Calculated properties

| formula | symmetry | method | isochoric heat capacity (50 K) [J/(mol K)] | isochoric heat capacity (100 K) [J/(mol K)] | isochoric heat capacity (200 K) [J/(mol K)] | isochoric heat capacity (298 K) [J/(mol K)] | isochoric heat capacity (600 K) [J/(mol K)] | isochoric heat capacity (1000 K) [J/(mol K)] | lab value |
|---|---|---|---|---|---|---|---|---|---|
| AgFe2GaTe4 | I-42m, No. 121 | r2SCAN+rVV10 | 87.2 | 147.2 | 183.2 | 192.0 | 197.6 | 199.2 | - |
| CaSnS2F | P4/nmm, No. 129 | r2SCAN+rVV10 | 27.5 | 68.0 | 103.0 | 114.0 | 122.0 | 123.5 | - |
| spinel MgRh2O4 | Fd-3m | r2SCAN | 9.8 | 36.4 | 93.1 | 126.7 | 160.3 | 169.4 | - |
| Ba2CaSeO6 | Fm-3m, No. 225 | r2SCAN | 37 | 90 | 161 | 197 | 234 | 243 | - |
| beta-NaFeO2-type LiGaSe2 | - | r2SCAN | 28.8 | 56.0 | 82.4 | 91.2 | 97.6 | 98.8 | heat capacity 96.2 J/(mol K) (295 K, calorimetry) |
| Cs2GeF6 | Fm-3m | r2SCAN | 74.7 | 114.3 | 165.6 | 190.8 | 214.2 | 220.5 | - |
| Ca2NBr | R-3m, No. 166 | r2SCAN | 20.4 | 51.2 | 79.6 | 89.6 | 96.8 | 98.8 | - |
| KGdW2O8 | C2/c, No. 15 | r2SCAN | 47 | 110 | 186 | 227 | 275 | 289 | heat capacity 251.2 J/(mol K) (300 K) |
| CaMoF6 | R-3, No. 148 | r2SCAN+U | 47.2 | 96.8 | 148.8 | 171.2 | 191.2 | 196.8 | - |
| Na3B20 | Cmmm, No. 65 | r2SCAN | 23 | 80 | 205 | 308 | 469 | 531 | - |
| Rb4ThO4 | C2/m, No. 12 | r2SCAN | 76.5 | 135.0 | 188.1 | 206.1 | 219.6 | 222.3 | - |
| Bi2MgF12 | P-1, No. 2 | r2SCAN+rVV10 | 75 | 165 | 264 | 310 | 356 | 368 | - |
| SrCo3(CO3)4 | R3 | r2SCAN+U | 56 | 150 | 256 | 314 | 414 | 460 | - |
| TeSe2 | C2, No. 5 | r2SCAN+rVV10 | 36.3 | 58.5 | 69.9 | 72.6 | 74.1 | 74.7 | - |
| Gd3SbO3 | C2/m, No. 12 | r2SCAN | 48.3 | 93.1 | 136.5 | 154.0 | 168.7 | 172.2 | - |
| Ba2TaVO6 | I4/mmm, No. 139 | r2SCAN+U | 35 | 91 | 166 | 201 | 235 | 244 | - |
| lithium formate monohydrate (CH3LiO3) | - | r2SCAN+rVV10 | 21.6 | 47.2 | 78.4 | 99.2 | 138.4 | 163.2 | - |
| nalipoite (NaLi2PO4) | - | r2SCAN | 16.0 | 48.8 | 102.4 | 134.4 | 176.0 | 189.6 | - |
| RhSbS4 | C2/m, No. 12 | r2SCAN+rVV10 | 21.6 | 63.6 | 115.2 | 132.0 | 145.2 | 148.2 | - |
| Ca2ZnSbAs | P21/m, No. 11 | r2SCAN+rVV10 | 47.0 | 88.0 | 113.0 | 119.0 | 123.5 | 124.0 | - |
| Sr2PtAlO6 | P-1 | r2SCAN | 32 | 90 | 163 | 198 | 233 | 243 | - |
| SrWON2 | Pca21, No. 29 | r2SCAN | 19.5 | 46.5 | 79.0 | 95.5 | 114.5 | 121.0 | - |
| MgNi2IrO6 | R3 | r2SCAN+U | 17 | 63 | 144 | 188 | 231 | 242 | - |
| TlMnAs3S6 | P31c, No. 159 | r2SCAN | 95 | 166 | 231 | 252 | 268 | 272 | - |
| AuCN | P6mm, No. 183 | r2SCAN+rVV10 | 19.8 | 32.1 | 48.0 | 55.8 | 64.5 | 69.0 | - |
| TmTl3 | Pm-3m | r2SCAN | 74.4 | 92.0 | 97.6 | 98.8 | 99.6 | 99.6 | - |
| kesterite Cu2BeSnSe4 | - | r2SCAN | 65.6 | 124.8 | 169.6 | 184.0 | 195.2 | 197.6 | - |
| NiV(PO4)2 | P21/m, No. 11 | r2SCAN+U | 18 | 67 | 145 | 193 | 258 | 282 | - |
| ordered Ba1.5Ca0.5Sn | Ibam, No. 72 | r2SCAN | 46.8 | 64.8 | 72.0 | 73.5 | 74.4 | 74.7 | - |
| SrLaCoFeO6 | Cm | r2SCAN+U | 31 | 87 | 167 | 204 | 236 | 245 | - |
| BaYF5 | C2/c, No. 15 | r2SCAN | 31.5 | 81.9 | 135.8 | 154.7 | 169.4 | 172.9 | - |
| SrInAsO | P63mc, No. 186 | r2SCAN | 31.2 | 60.0 | 83.6 | 91.2 | 97.6 | 98.8 | - |